Calculated properties

1. Cd2SnCuO4 (Imm2): rev-vdW-DF2 density of states within about 0.2 eV of the Fermi energy 0.275 states/eV per atom
2. RaNdFe2O5 (P4/mmm), U: 5, valence: 3: r2SCAN+U, with Nd³⁺ and U = 5 eV highest filled 4f level in r2SCAN+U -4.5 eV, energy position of the first unoccupied 4f state from r²SCAN+U 2.5 eV
3. NdRu4P12 (Im-3): r2SCAN meta-GGA Nd 5d projected DOS at the Fermi level (states/eV per Nd atom) 0.073, Ru 4d projected DOS at the Fermi level (states/eV per Ru atom) 0.21, P 3p projected DOS at the Fermi level (states/eV per P atom) 0.24
4. CsK2Au3 (P4/mmm): rSCAN (remark: doubtful: the gap is so narrow that the bands may be inverted) hole effective mass (harmonic mean over directions) 0.147 m_e
5. dimorphite (As4S3) (Pnma): DD-r2SCANH with spin-orbit coupling bandgap difference (lowest direct − fundamental, DD-r2SCANH) 0.07 eV
6. scheelite-type calcium molybdenum oxide (I4_1/a), (101) surface plane, 9.5 Å film: HISS calculated electronic band gap 6.12 eV [observed: bulk CaMoO4 (tetragonal scheelite, I41/a): band gap = 3.79 eV (powder, UV-vis diffuse reflectance)]
7. Sr4ScRh2O9 (P321): r2SCAN meta-GGA shortest Rh–O bond length 1.99 angstrom, shortest Sc–O bond length 2.11 angstrom, shortest Sr–O bond length 2.42 angstrom
8. cadmium tin phosphide (100) [I-42d]/zinc selenide (100) [F-43m] interface, lattice match 2: HSE06 hybrid DFT (remark: not checked against measurements) valence-band edge of the film above that of the substrate 0.14 eV, conduction-band edge of the film above that of the substrate -1.00 eV
9. CoMn3O8 (R-3m), at 600 K: r2SCAN+U+rVV10 lattice thermal conductivity along the a axis within a single 100 nm grain 42 W/m-K, phonon thermal conductivity in the b direction inside one 100 nm grain 42 W/m-K, intragranular κ_lat along the c axis (grain size 100 nm) 1.6 W/m-K
10. MgSiB4 (P6/mmm): DFT (PBEsol) formation energy per atom 0.13 eV/atom
11. Nb4AuC2Sb (P-6m2): r2SCAN meta-GGA real permittivity ε′ at 633 nm -1.2, imaginary dielectric function ε_2(633 nm) 22
12. AlB2-type scandium diboride (P6/mmm): r2SCAN meta-GGA average volume per atom 10.1 Å³/atom [observed: volume = 10.08 Å³/atom (diffraction)]
13. ScZn3 (P6_3/mmc): r2SCAN meta-GGA average volume per atom 16.1 Å³/atom
14. As3Se2 (R-3m): BEEF-vdW formation energy per atom 0.00 eV/atom
15. ReTeS (F-43m): r2SCAN shifted to the HSE06 gap+SOC direct-transition absorption coefficient α(589 nm) 28 per μm, ideal solar conversion efficiency of a 0.5 micron thick PV cell without phonon-assisted absorption 8.7 %
16. Ta2Co2AlSb (I-42d): r2SCAN+SOC (remark: The undoped crystal's own electrons and holes change the coefficient by 10 μV/K or more up to 10¹⁹ per cm³ at 900 K, and the second set's often at heavier doping and lower temperature too. Those values hang on the gap, and on giving electrons and holes the same relaxation time. HSE06 gives these bands a gap of 1.31 eV) intrinsic electrical conductivity in the a direction divided by the relaxation time at 600 K 0.00035 ×10¹⁸ per Ω m s, intrinsic electrical conductivity in the a direction divided by the relaxation time at 900 K 0.022 ×10¹⁸ per Ω m s, conductivity-to-relaxation-time ratio (undoped, c direction, 600 K) 0.00026 ×10¹⁸ per Ω m s, conductivity-to-relaxation-time ratio (undoped, c direction, 900 K) 0.016 ×10¹⁸ per Ω m s